Within optB88-vdW, potassium magnesium carbonate in R-3m is found to have a lattice constant a of 5.178 Å and a lattice constant c of 17.085 Å. In the lab, it shows a = 5.154, c = 17.288 Å (single crystal, synchrotron single-crystal XRD).